| formula | symmetry | case | functional | volume per atom [Å3/atom] | experimental value |
|---|---|---|---|---|---|
| trigonal HfSn4Se10 | P-3m1 | -4.5% uniaxial deformation along [1-100] | r2SCAN+D3(BJ) | 25.5 | - |
| rhombohedral Zr3Al4C6 | R-3m | - | r2SCAN | 12.2 | Zr3Al4C6 (R3m): volume = 11.97 Å³/atom (diffraction) |
| orthorhombic YAu3Ga | Pnma | - | r2SCAN | 19.5 | - |
| tetragonal VNbWRu3 | P4mm | (001) biaxial strain, ε = +1.6% | r2SCAN | 15.0 | - |
| C15 GdPt2 | - | - | AM05 | 18.3 | volume = 18.54 Å³/atom (diffraction) |
| InAl2NAs2 | P3m1 | -1.5% biaxial strain in the (0001) plane | PET-OMAD-S (machine-learned potential) | 19.7 | - |
| orthorhombic MgAl2Te4 | Amm2 | - | r2SCAN+rVV10 | 32.3 | - |
| Mo3SiC | Cmcm | - | PBEsol | 12.8 | - |
| monoclinic CdTcO4I | C2/m | - | r2SCAN | 22.9 | - |
| trigonal ScGe2SbSe5 | P3m1 | - | LDA | 23.8 | - |
| monoclinic RaCaCl4 | P2/c | - | r2SCAN+rVV10 | 31.2 | - |
| ordered Hf0.5Zr0.5O2 | P-4m2 | under 5 GPa | LDA | 10.5 | - |
| scheelite-type calcium molybdate | - | (001) biaxial strain, ε = -2% | PBEsol | 12.5 | unstrained CaMoO4 (I41/a): volume = 12.98 Å³/atom (diffraction) |
| fct iron platinum | - | under 6 GPa | PBEsol | 13.1 | FePt (P4/mmm) at ambient pressure: volume = 13.80 Å³/atom (diffraction) |
| Sr2CuAu | P21/m | - | r2SCAN | 28.9 | - |
| orthorhombic BiScSe3 | Fddd | - | r2SCAN+rVV10 | 27.9 | - |
| Cs3Sb2I9 | P-3m1 | - | rev-vdW-DF2 | 45.3 | volume = 46.04 Å³/atom (diffraction) |
| orthorhombic TiP3N6 | Pnnm | - | r2SCAN+rVV10 | 10.9 | - |
| monoclinic Ag2ZnSiS2TeSe | Cm | - | rev-vdW-DF2 | 24.2 | - |
| monoclinic CsSb2 | C2/m | - | r2SCAN+rVV10 | 39.7 | - |
| cubic Ti3GaB | Pm-3m | - | HSE06 | 15.0 | - |
| orthorhombic Fr2LiMnO4 | Cmc21 | - | r2SCAN+U | 19.6 | - |
| monoclinic MoTiSiGe3 | C2 | - | PBEsol | 14.8 | - |
| cubic polonium dioxide | Fm-3m | (001) biaxial strain, ε = +3% | SOGGA | 13.9 | unstrained PoO2 (Fm-3m): volume = 14.93 Å³/atom (diffraction) |